First-principles data

Crystal	Space group	Case	Functional	Remark	Result	experiment
W3Al5	Pmmm	-	HSE06	doubtful: it includes the strain energy of another functional's geometry	formation energy 0.05 eV per atom	-
melt-quenched amorphous Ge0.11Sb0.2Se0.511S0.179	-	-	r2SCAN+D3	a learned potential made the glass	formation energy -0.152 eV/atom	-
orthorhombic Ca3Pd3Ge	Cmcm	-	r2SCAN	-	states at the Fermi level 0.57 per eV per atom	-
trigonal Y2AgIn3	P3m1	-	r2SCAN	-	plasma frequency 2.20 eV; rms Fermi velocity 5.20 ×10⁵ m/s; resistivity times mean free path 54.5 ×10⁻¹⁶ Ω m²; lowest plasma frequency 1.49 eV; highest plasma frequency 2.49 eV; resistivity times mean free path along best axis 43.8 ×10⁻¹⁶ Ω m²	-
mitrofanovite Pt3Te4	-	-	HISS	-	density of states within about 0.4 eV of the Fermi level 0.256 states/eV per atom	-
hexagonal GdMgIn	P-62m	-	r2SCAN	the magnetic order is undecided	largest atomic moment 7.23 μB; magnetisation 0.00 T; size of the spin polarisation at Fermi level 0.00 %; lead of parallel spins over the best other order -31 meV per magnetic atom	-
orthorhombic ErNiB4	Pbam	-	r2SCAN	-	elastic constant (C11) 491 GPa; elastic constant (C12) 113 GPa; elastic constant (C13) 81.4 GPa; elastic constant (C22) 499 GPa; elastic constant (C23) 85.5 GPa; elastic constant (C33) 367 GPa	-
B11 TiCu	-	+3% biaxial strain in the (110) plane	optB88-vdW	-	volume 14.8 Å³ per atom	unstrained TiCu (P4/nmm): volume 14.22 Å³/atom (diffraction)
tetragonal V2CrPtN	P4/mmm	-	r2SCAN	-	site moments (V) -0.97 μB; site moments (Cr) 2.14 μB; site moments (Pt) -0.04 μB; site moments (N) 0.06 μB	-
cubic diamond (C)	-	carbon-carbon pair (C_i–C_i)	r2SCAN	-	binding energy (positive if they attract) (C_i(0) + C_i(+1) → C_i–C_i(+1)) 5.89 eV; binding energy (positive if they attract) (C_i(0) + C_i(0) → C_i–C_i(0)) 6.56 eV; binding energy (positive if they attract) (C_i(-1) + C_i(0) → C_i–C_i(-1)) 6.15 eV	-
BaPt4Ge12	Im-3	-	r2SCAN	-	absorption of a small sphere in water (400 to 700 nm) 15 μm²/μm³; absorption of a small sphere in water (700 to 1350 nm) 5.6 μm²/μm³	-
Lu0.2In1.8Si2O7	C2/m	random alloy	HSE06	-	theoretical band gap with spin-orbit coupling 4.80 eV; theoretical least direct gap 4.87 eV; theoretical gap bowing 0.57 eV; bowing with spin-orbit coupling 1.06 eV	-